According to lab measurements, K2LiCoF6 (cubic elpasolite, Fm-3m, 40 atoms per cell) has a unit cell volume of 511 Å³. In the laboratory, TbRh3B (cubic perovskite, Pm-3m, 5 atoms per cell, powder XRD) shows a unit cell volume of 72.72 Å³. According to lab measurements, C18H12AuS12 (P-1, 43 atoms per cell, 9 K, diffraction) has a unit cell volume of 546.7 Å³. In the laboratory, MnPH15C3NCl3O3 (P21, Z = 2, 290 K, diffraction) shows a unit cell volume of 575.8 Å³.